Table 8. Ionization energy of some elements
Element	IE (kJ/mol)
astatine	899
radon	1037
francium	393
radium	509
actinium	519
thorium	609